DFT results

| Crystal | Symmetry | System | Theory | Result | lab value |
|---|---|---|---|---|---|
| HfSSe | Pnma | - | DFT (r2SCAN) | lowest optical-branch frequency at the BZ center (negative for an imaginary mode) 64.14 cm^-1; directionally averaged linear coefficient of thermal expansion (CTE) at room temperature 9.935 ppm/°C; Grüneisen parameter at room temperature 1.357; C_p(300 K) 70.65 J/(mol K); entropy at 298.15 K 99.57 J/(mol K) | - |
| ScAgSe2 | P-3m1 | - | PET-OMAD-S (machine-learned potential) | lowest optical-branch frequency at the BZ center (negative for an imaginary mode) 62.10 cm^-1; directionally averaged linear coefficient of thermal expansion (CTE) at room temperature 22.06 ppm/°C; basal-plane linear expansion coefficient α_⊥ at room temperature 19.75 ppm/°C; linear thermal expansivity along c at room temperature 26.68 ppm/°C; Grüneisen parameter at room temperature 2.456; C_p(300 K) 100.64 J/(mol K) | - |
| CaHfN2 | R-3m | - | PET-OMAD-S (machine-learned potential) | lowest optical-branch frequency at the BZ center (negative for an imaginary mode) 136.7 cm^-1; directionally averaged linear coefficient of thermal expansion (CTE) at room temperature 8.835 ppm/°C; basal-plane linear expansion coefficient α_⊥ at room temperature 11.43 ppm/°C; linear thermal expansivity along c at room temperature 3.655 ppm/°C; Grüneisen parameter at room temperature 1.739; C_p(300 K) 80.24 J/(mol K) | - |
| Ag2InBSe4 | I-4 | - | DFT (PBEsol) | lowest optical-branch frequency at the BZ center (negative for an imaginary mode) 18.07 cm^-1; directionally averaged linear coefficient of thermal expansion (CTE) at room temperature 5.241 ppm/°C; Grüneisen parameter at room temperature 0.625; C_p(300 K) 183.12 J/(mol K); entropy at 298.15 K 304.48 J/(mol K) | - |
| IrCu2Al4 | Cmmm | - | DFT (r2SCAN) | lowest optical-branch frequency at the BZ center (negative for an imaginary mode) 110.4 cm^-1; directionally averaged linear coefficient of thermal expansion (CTE) at room temperature 9.930 ppm/°C; Grüneisen parameter at room temperature 1.719; C_p(300 K) 160.02 J/(mol K); entropy at 298.15 K 187.32 J/(mol K) | - |
| TiSi | Cmcm | - | DFT (PBEsol) | lowest optical-branch frequency at the BZ center (negative for an imaginary mode) 189.7 cm^-1; directionally averaged linear coefficient of thermal expansion (CTE) at room temperature 7.636 ppm/°C; Grüneisen parameter at room temperature 1.450; C_p(300 K) 42.82 J/(mol K); entropy at 298.15 K 40.36 J/(mol K) | TiSi (Pnma): linear thermal expansion coefficient 8.8 10⁻⁶/K (293 to 643 K), heat capacity 45.4 J/(mol K) (298 K); TiSi (orthorhombic, Pnma): standard entropy 49 J/(mol K) (298 K) |
| IrPd | P-6m2 | - | DFT (r2SCAN) | lowest optical-branch frequency at the BZ center (negative for an imaginary mode) 104.3 cm^-1; directionally averaged linear coefficient of thermal expansion (CTE) at room temperature 9.612 ppm/°C; basal-plane linear expansion coefficient α_⊥ at room temperature 6.545 ppm/°C; linear thermal expansivity along c at room temperature 15.75 ppm/°C; Grüneisen parameter at room temperature 2.781; C_p(300 K) 51.54 J/(mol K) | - |
| GaAl2P3 | Imm2 | - | PET-OMAD-S (machine-learned potential) | lowest optical-branch frequency at the BZ center (negative for an imaginary mode) 106.8 cm^-1; directionally averaged linear coefficient of thermal expansion (CTE) at room temperature 3.398 ppm/°C; Grüneisen parameter at room temperature 0.482; C_p(300 K) 126.96 J/(mol K); entropy at 298.15 K 140.82 J/(mol K) | - |
| CdIn2SiO6 | R-3 | - | DFT (PBEsol) | lowest optical-branch frequency at the BZ center (negative for an imaginary mode) 97.19 cm^-1; average ε_∞ 4.803; directionally averaged linear coefficient of thermal expansion (CTE) at room temperature 4.580 ppm/°C; Grüneisen parameter at room temperature 0.772; C_p(300 K) 190.4 J/(mol K); entropy at 298.15 K 196.6 J/(mol K) | - |
| CaPtBN | P4/nmm | - | PET-OMAD-S (machine-learned potential) | lowest optical-branch frequency at the BZ center (negative for an imaginary mode) 90.19 cm^-1; directionally averaged linear coefficient of thermal expansion (CTE) at room temperature 9.719 ppm/°C; Grüneisen parameter at room temperature 1.701; C_p(300 K) 81.76 J/(mol K); entropy at 298.15 K 97.20 J/(mol K) | - |
| LuTlSe2 | R-3m | - | DFT (PBEsol) | lowest optical-branch frequency at the BZ center (negative for an imaginary mode) 43.48 cm^-1; directionally averaged linear coefficient of thermal expansion (CTE) at room temperature 17.27 ppm/°C; basal-plane linear expansion coefficient α_⊥ at room temperature 13.25 ppm/°C; linear thermal expansivity along c at room temperature 25.32 ppm/°C; Grüneisen parameter at room temperature 1.599; C_p(300 K) 99.88 J/(mol K) | - |
| W2Co | Fmmm | - | DFT (PBEsol) | lowest optical-branch frequency at the BZ center (negative for an imaginary mode) 97.48 cm^-1; directionally averaged linear coefficient of thermal expansion (CTE) at room temperature 6.115 ppm/°C; Grüneisen parameter at room temperature 1.972; C_p(300 K) 72.45 J/(mol K); entropy at 298.15 K 98.22 J/(mol K) | - |
| TaMoRuPt | Pmmm | - | PET-OMAD-S (machine-learned potential) | lowest optical-branch frequency at the BZ center (negative for an imaginary mode) 120.8 cm^-1; directionally averaged linear coefficient of thermal expansion (CTE) at room temperature 7.353 ppm/°C; Grüneisen parameter at room temperature 2.411; C_p(300 K) 96.60 J/(mol K); entropy at 298.15 K 137.80 J/(mol K) | - |
| cristobalite-like BPO4 | - | under an applied pressure of 4 GPa | PET-OMAD-S (machine-learned potential) | lowest optical-branch frequency at the BZ center (negative for an imaginary mode) 247.4 cm^-1; directionally averaged linear coefficient of thermal expansion (CTE) at room temperature 7.869 ppm/°C; Grüneisen parameter at room temperature 0.686; C_p(300 K) 78.84 J/(mol K); entropy at 298.15 K 62.52 J/(mol K) | BPO4 (I-4) at ambient pressure: linear thermal expansion coefficient 9.4 10⁻⁶/K (powder, 298 to 1173 K, high-temperature X-ray diffraction) |
| AgBiF4 | P4/mmm | - | DFT (r2SCAN) | lowest optical-branch frequency at the BZ center (negative for an imaginary mode) 68.63 cm^-1; directionally averaged linear coefficient of thermal expansion (CTE) at room temperature 22.84 ppm/°C; basal-plane linear expansion coefficient α_⊥ at room temperature 20.93 ppm/°C; linear thermal expansivity along c at room temperature 26.66 ppm/°C; Grüneisen parameter at room temperature 2.196; C_p(300 K) 144.42 J/(mol K) | - |
| Sc2RuCo | Fm-3m | - | DFT (r2SCAN) | lowest optical-branch frequency at the BZ center (negative for an imaginary mode) 182.8 cm^-1; directionally averaged linear coefficient of thermal expansion (CTE) at room temperature 8.650 ppm/°C; Grüneisen parameter at room temperature 1.471; C_p(300 K) 94.96 J/(mol K); entropy at 298.15 K 116.96 J/(mol K) | - |
| MoAl | P4/nmm | - | PET-OMAD-S (machine-learned potential) | lowest optical-branch frequency at the BZ center (negative for an imaginary mode) 187.7 cm^-1; directionally averaged linear coefficient of thermal expansion (CTE) at room temperature 7.642 ppm/°C; Grüneisen parameter at room temperature 1.577; C_p(300 K) 45.12 J/(mol K); entropy at 298.15 K 49.44 J/(mol K) | - |
| SrBe2PAs | I4mm | - | DFT (r2SCAN) | lowest optical-branch frequency at the BZ center (negative for an imaginary mode) 96.76 cm^-1; directionally averaged linear coefficient of thermal expansion (CTE) at room temperature 13.73 ppm/°C; basal-plane linear expansion coefficient α_⊥ at room temperature 13.29 ppm/°C; linear thermal expansivity along c at room temperature 14.59 ppm/°C; Grüneisen parameter at room temperature 1.453; C_p(300 K) 108.00 J/(mol K) | - |
| TaAl3 | P4/mmm | - | PET-OMAD-S (machine-learned potential) | lowest optical-branch frequency at the BZ center (negative for an imaginary mode) 77.12 cm^-1; directionally averaged linear coefficient of thermal expansion (CTE) at room temperature 17.33 ppm/°C; basal-plane linear expansion coefficient α_⊥ at room temperature 18.23 ppm/°C; linear thermal expansivity along c at room temperature 15.51 ppm/°C; Grüneisen parameter at room temperature 2.407; C_p(300 K) 94.44 J/(mol K) | TaAl3 (I4/mmm): linear thermal expansion coefficient 11.7 10⁻⁶/K |
| Co2WAl | P4/mmm | - | DFT (r2SCAN) | lowest optical-branch frequency at the BZ center (negative for an imaginary mode) 154.2 cm^-1; directionally averaged linear coefficient of thermal expansion (CTE) at room temperature 7.439 ppm/°C; Grüneisen parameter at room temperature 1.808; C_p(300 K) 90.56 J/(mol K); entropy at 298.15 K 100.00 J/(mol K) | - |
| hexagonal close-packed Sr | - | - | DFT (PBEsol) | lowest optical-branch frequency at the BZ center (negative for an imaginary mode) 41.60 cm^-1; directionally averaged linear coefficient of thermal expansion (CTE) at room temperature 21.86 ppm/°C; basal-plane linear expansion coefficient α_⊥ at room temperature 21.63 ppm/°C; linear thermal expansivity along c at room temperature 22.32 ppm/°C; Grüneisen parameter at room temperature 0.970; C_p(300 K) 26.15 J/(mol K) | Sr (Fm-3m): Grüneisen parameter 0.9; Sr (fcc, Fm-3m): linear thermal expansion coefficient 23 10⁻⁶/K (293 K), heat capacity 26.4 J/(mol K) |
| VMo | Fd-3m | - | DFT (PBEsol) | lowest optical-branch frequency at the BZ center (negative for an imaginary mode) 237.9 cm^-1; directionally averaged linear coefficient of thermal expansion (CTE) at room temperature 6.075 ppm/°C; Grüneisen parameter at room temperature 1.606; C_p(300 K) 46.82 J/(mol K); entropy at 298.15 K 52.38 J/(mol K) | - |
| LuSbO4 | Cmmm | - | DFT (r2SCAN) | lowest optical-branch frequency at the BZ center (negative for an imaginary mode) 108.4 cm^-1; directionally averaged linear coefficient of thermal expansion (CTE) at room temperature 3.051 ppm/°C; Grüneisen parameter at room temperature 0.686; C_p(300 K) 113.52 J/(mol K); entropy at 298.15 K 117.18 J/(mol K) | - |
| A15 Mo3Sn | Pm-3n | - | DFT (PBEsol) | lowest optical-branch frequency at the BZ center (negative for an imaginary mode) 104.8 cm^-1; directionally averaged linear coefficient of thermal expansion (CTE) at room temperature 6.465 ppm/°C; Grüneisen parameter at room temperature 1.883; C_p(300 K) 95.88 J/(mol K); entropy at 298.15 K 121.88 J/(mol K) | - |